We ran HSE06 on cubic perovskite BaO3Ru and found that its calculated band gap is 0.00 eV.
When CoReO4 (Cmmm) is calculated with r2SCAN, the calculated band gap is 0.00 eV.
We ran HSE06 on CdCl5CsK2 (Immm) and found that its calculated band gap is 5.10 eV.
When KN3 (P4/mmm) is calculated with r2SCAN, the calculated band gap is 4.05 eV.
We ran HSE06 on Cl6Cs2FeNa double perovskite (Fm-3m) (+2.25% shear strain between [001] and [110]) and found that its calculated band gap is 3.11 eV. In experiments on Cl6Cs2FeNa (Fm-3m), the optical gap is 2.48 eV (at 90 K, by optical absorption, on a single crystal).
When NbV2P (Cmcm) is calculated with r2SCAN, the calculated band gap is 0.00 eV.
We ran HSE06 on Ba2Co3N2 (Cmce) and found that its calculated band gap is 0.11 eV.
When NiSnSb2 (Immm) is calculated with r2SCAN, the calculated band gap is 0.00 eV.
When C4H6Cl10Ge4 (P-1) is calculated with GW (G0W0@PBE), the calculated band gap is 6.56 eV.
When Al4Mn (Cm) is calculated with r2SCAN, the calculated band gap is 0.00 eV.
When InTe (R-3m) (-0.8% biaxial strain in the (0001) plane) is calculated with HSE06+D3(BJ), the calculated band gap is 1.03 eV. In the lab, unstrained InTe (tetragonal TlSe-type, I4/mcm) shows a band gap of 0.4 eV (77 K, scanning tunnelling spectroscopy).
When Cs2LiLuI6 (I4/mmm) is calculated with DD-r²SCANH, the calculated band gap is 5.36 eV.
We ran HSE06 on C3Hf2Ta2 (I4/mmm) and found that its calculated band gap is 0.00 eV.
When geikielite (MgTiO3) (R-3) (-4.5% uniaxial strain along [0001]) is calculated with WC, the calculated band gap is 3.43 eV. Experiment gives unstrained MgTiO3 (geikielite, R-3) a band gap of 3.7 eV.
We ran HSE06 on Li2CdSnBr6 (R3) and found that its calculated band gap is 3.30 eV.
We ran HSE06 on Cu2LaLuNi2 (P-3m1) (on the lattice of LaScCu2Ni2) and found that its calculated band gap is 0.00 eV.